When unstrained Ag3Sn (Pmmn) is measured, the volume is 18.49 Å³/atom (diffraction). We ran DFT-r2SCAN on epsilon-Ag3Sn (Pmmn) (-2% biaxial strain in the (001) plane) and found that its volume is 18.6 Å³ per atom.